DFT results

When palladium (Pd) (at 20 GPa) is calculated with r²SCAN, the volume per atom is 13.7 Å³/atom. In experiments on Pd (Fm-3m) at ambient pressure, the volume is 14.75 Å³/atom (diffraction).